DFT results

Compound	Space group	System	Theory	Remark	Result	observed
Cu2CaSiS3Se	Cm	-	r²SCAN	-	hole effective mass (harmonic mean over directions) 0.743 m₀; G_Hill 20.86 GPa; isotropic Young's modulus in the Voigt–Reuss–Hill (VRH) scheme 56.67 GPa; Hill-averaged Poisson ratio 0.358; longitudinal wave velocity of the polycrystalline aggregate 5.003 km/s	-
tetragonal IrFeZr2	#123	-	r2SCAN with spin–orbit coupling	-	net spin magnetization 0.16 T	-
orthorhombic GeSi2	#53	neutral silicon vacancy (next to 4 Si), 24-atom supercell	r²SCAN	doubtful	computed energy gap between occupied and unoccupied states 0.000 eV	-
BaS2	Immm	-	MACE-MPA-0+D3(BJ) (machine-learned potential)	-	frequency of the lowest Γ-point optical mode (negative values denote imaginary frequencies) 100.1 1/cm	-
trigonal Cr2TlK3O8	#164	-	r²SCAN	-	ΔE_hull 44 meV/atom; E_coh 4.41 eV/atom; ρ 3.67 g cm⁻³; formation enthalpy with spin-orbit coupling -1.941 eV/atom	-
hexagonal PbSn2GaIr4	#187	periodic 1/1 multilayer	r²SCAN	-	E_form -0.13 eV/atom	-
tetragonal Zn2Ba2GeSi	#99	-	r²SCAN	-	ρλ figure of merit along the worst transport axis 717 ×10⁻¹⁶ Ω m²	-
tetragonal PuLi2Cl6	#136	-	r²SCAN	-	ΔE_hull 1 meV/atom; E_coh 3.65 eV/atom; ρ 3.59 g cm⁻³; formation enthalpy with spin-orbit coupling -2.095 eV/atom	-
tetragonal CdMg2S3	#139	-	a hybrid's calculation of manganese's light (HSE06 ΔSCF on r2SCAN+U's structure, scaled to measurement)	-	emission energy Eem of Mn²⁺ 1.86 eV	-
chalcopyrite AgInS2	I-42d	-	r²SCAN	without LO-TO splitting	highest optical phonon frequency at Γ 324 1/cm	-
wurtzite AlN	P63mc	C on N's site next to interstitial H	HSE	C_N–H_i(+4) may not be converged	(4+/+) transition level above the valence band 0.16 eV; (4+/+) transition level below the conduction band 5.44 eV	-
orthorhombic GaInZnO4	#63	-	HSE	-	computed Eg^dir 2.82 eV; computed band-gap energy (incl. SOC) 2.74 eV	GaInZnO4 (R-3m): band gap = 3.27 eV (powder, optical gap)
orthorhombic ZnRu5Y6	#65	-	r²SCAN	-	hyperbolic bandwidth 0.00 eV; ⟨ε2^inter⟩ (800–2500 nm) 41	-
orthorhombic Sr3SiO(010) on top of tetragonal HfO2(001)	-	-	r2SCAN+rVV10 with HSE06 band edges	-	hole barrier from Sr3SiO into HfO2 5.54 eV; electron barrier from HfO2 into Sr3SiO -0.08 eV	-
cordylite-(Ce) NaBaCe2C4O12F	-	-	r2SCAN+U	-	mean Na on-site force constant 54 N/m; mean Ba on-site force constant 69 N/m; mean Ce on-site force constant 180 N/m; mean C on-site force constant 905 N/m; mean O on-site force constant 388 N/m; mean F on-site force constant 63 N/m	-
monoclinic Sn2CoSc2	#12	-	r²SCAN	-	ρλ figure of merit along the worst transport axis 66.6 ×10⁻¹⁶ Ω m²	-
hexagonal Co3U2Si	#194	start: r²SCAN	G₀W₀@r2SCAN	-	G0W0 electron lifetime at 2 eV 2.4 fs; single-shot GW inelastic MFP of excited electrons at 2 eV 0.2 nm; hot-hole lifetime at 2 eV (G0W0) 4.8 fs; inelastic mean free path (IMFP) of 2 eV holes from G₀W₀ 0.5 nm; single-shot GW inelastic MFP of excited electrons at 5 eV 0.4 nm	-
a-SiO2	-	titanium at an interstitial site	HSE	this method missed its lab check; a learned potential made the glass; HSE06 spreads holes too much in silica	site-to-site standard deviation of the vertical transition level (+2 → +1) relative to the valence band maximum 0.29 eV; site-to-site standard deviation of the vertical transition level (+1 → +2) relative to the valence band maximum 0.33 eV; site-to-site standard deviation of the vertical transition level (0 → +1) relative to the valence band maximum 0.30 eV	-
D019 SnFe3	-	under uniaxial strain of +1% in the [1-100] direction, other dimensions fixed	BLYP	-	density of states within about 0.2 eV of the Fermi energy 0.619 states/eV per atom; spin polarization P close to the Fermi level -10.26 %; maximum site-projected spin moment 2.401 Bohr magnetons	unstrained SnFe3 (P63/mmc): ordered moment = 2.2 μB (for Fe, saturation magnetisation)
monoclinic GaCd2AgSe4	#6	hole transport	r2SCAN with spin–orbit coupling	The undoped crystal's own electrons and holes change the coefficient by 10 μV/K or more up to 10²⁰ per cm³ at 300 K, up to 10²⁰ at 600 K and up to 10²⁰ at 900 K, and the second set's often at heavier doping and lower temperature too. Those values, of which some even have their sign reversed, hang on the gap, and on giving electrons and holes the same relaxation time. r2SCAN usually makes a gap too narrow. HSE06 gives these bands a gap of 0.02 eV	peak relaxation-time-normalized power factor at 600 K with S at least 100 μV K⁻¹ in absolute value 16 ×10¹⁰ W/(m K² s)	-
monoclinic Ga5Pt	#11	-	r²SCAN	-	computed bandgap 0.00 eV	-
monoclinic InAuS	#14	-	r²SCAN	-	bulk modulus B0 57 GPa	-
YMg4Pt	Pmma	-	r²SCAN	-	interstitial electron count per f.u. 0.20	-
SrIr2O6	P-31m	(2-1-14) surface, ending in SrO (out of SrIr2O2) over 2 O, Ir2O (out of SrIr2O2) and 2 O	r²SCAN	-	local magnetic moment of the topmost Ir atoms 0.27 Bohr magnetons	-